compound, space group, system, method, result, expt.
GaLaSn, Cc, -, r²SCAN, minimum Ga–Sn interatomic distance 2.66 Å; minimum La–Ga interatomic distance 3.11 Å, -
YZnPO, R-3m, "F on O's site, in the growth that favours it most", r²SCAN with HSE06 band edges, defect formation energy E^f for a mid-gap Fermi level 0.68 eV, -
FeMg2O3, P-1, -, r²SCAN+U shifted to the HSE06 gap, direct absorption onset at α = 1 μm⁻¹ 3.81 eV; calculated blueshift of the absorption onset from the bandgap 0.62 eV; direct absorption onset at α = 10 μm⁻¹ 3.87 eV; α_direct at λ = 589 nm 0.00 per μm; theoretical maximum power conversion efficiency of a 0.5 μm thick solar cell from direct absorption 0.4 %, -
Al2VF9, P-3m1, -, r²SCAN+U, cell volume per atom 12.6 Å³ per atom, -
GaO3Y, P4mm, -, DD-RSH-CAM, calculated band gap 5.90 eV, -
N4Sc2W, P2/c, -, r²SCAN, ρ_calc 6.46 g cm⁻³; crystal binding energy relative to isolated atoms 6.30 eV per atom, -
FeB-type SiTh, -, -, HSE06, cell length a 7.903 Å; unit-cell parameter b 4.145 Å; c-axis lattice parameter 5.910 Å, "a = 7.88, b = 4.15, c = 5.89 Å (diffraction, on the paper's own axes)"
BNi4Y, P6/mmm, +0.5% (0001) biaxial strain, PBEsol, calculated band gap 0.00 eV, "unstrained BNi4Y (P6/mmm): band gap 0 eV (a metal, no gap)"